Within r2SCAN, tetragonal V2Fe2Co2GaAl (space group P-4m2, tetragonal) is found to have a distance to the convex hull of 23 meV/atom, a cohesive energy per atom of 4.61 eV atom⁻¹, a N(E_F) of 0.35 per eV per atom, an unrenormalized Sommerfeld coefficient γ_0 of 6.64 mJ/(mol K²) and a mass per unit volume of 7.52 g/cm^3. Within r²SCAN+rVV10, monoclinic BaPb5S6 (space group C2/m, monoclinic) is found to have a constant-volume heat capacity at 50 K of 150 J/(mol K), a constant-volume heat capacity at 100 K of 232 J/(mol K), a constant-volume heat capacity at 200 K of 278 J/(mol K), a constant-volume heat capacity at 298 K of 289 J/(mol K), a constant-volume heat capacity at 600 K of 296 J/(mol K) and a constant-volume heat capacity at 1000 K of 299 J/(mol K). Within PBEsol+DMFT at 600 K with a fixed double counting, tetragonal Ca4Ni10H13 (space group P4/nmm, tetragonal) (double counting: fixed, bands: pbesol, kelvin: 600) is found to have a proportion of states on the magnetic ions at the poorer edge of the DMFT band gap, defined as 0 if the gap is absent or set by a broad band of 0.00 % and an electronic heat capacity coefficient by DMFT of 105 mJ/(mol K²). Within r²SCAN+rVV10, a-Si5NH4 (density 1.798 g/cm³) (remark: a learned potential made the glass; the alloy has partly unmixed) is found to have a vibrational entropy at 300 K of 1.72 k_B per atom and a zero-point vibrational energy (ZPVE) of 133 meV/atom. cubic SrBi3 (space group Pm-3m, cubic) was studied in Eliashberg theory (on r²SCAN's linear response, with PBEsol's spin-orbit correction), where its Sommerfeld coefficient γ (r2SCAN, SOC-corrected where applicable) equals 14.14 mJ/(mol K²), its r2SCAN superconducting critical temperature from the anisotropic Eliashberg equations with any spin–orbit coupling (SOC) correction applied equals 6.6 K, its electron-phonon coupling constant λ equals 1.86, its T_c (isotropic Migdal–Eliashberg) equals 6.5 K, its spread of the SC gap Δ(k) over the FS (r2SCAN, incl. any SOC correction) equals 18 % and its defect-free London length λ_L calculated with r2SCAN, including the spin-orbit correction if any equals 65 nm. When SrBi3 (Pm-3m) is measured, the Sommerfeld coefficient is 10.24 mJ/(mol K²) (from the heat capacity, on a single crystal) and the superconducting temperature is 5.62 K (L1_2). Within PBEsol+DMFT, CrIr3 (space group Pm-3m) is found to have a γ of 17.660 mJ/(mol K²). perovskite potassium cobalt trifluoride (KCoF3) was studied in r²SCAN+U, where its constant-volume heat capacity at 50 K equals 27.0 J/(mol K), its constant-volume heat capacity at 100 K equals 65.5 J/(mol K), its constant-volume heat capacity at 200 K equals 99.0 J/(mol K), its constant-volume heat capacity at 298 K equals 111.5 J/(mol K), its constant-volume heat capacity at 600 K equals 121.0 J/(mol K) and its constant-volume heat capacity at 1000 K equals 123.5 J/(mol K). When it is measured, the heat capacity is 28.84 cal/(mol K) (298.15 K, calorimetry). Within r2SCAN, orthorhombic MnGaB (space group Cmmm, orthorhombic) is found to have a vibrational entropy S_vib at T = 50 K of 4.5 J/(mol K), a vibrational entropy S_vib at T = 100 K of 18.6 J/(mol K), a vibrational entropy S_vib at T = 200 K of 46.5 J/(mol K), a vibrational entropy S_vib at T = 298 K of 68.4 J/(mol K), a vibrational entropy S_vib at T = 600 K of 114.3 J/(mol K) and a vibrational entropy S_vib at T = 1000 K of 150.6 J/(mol K).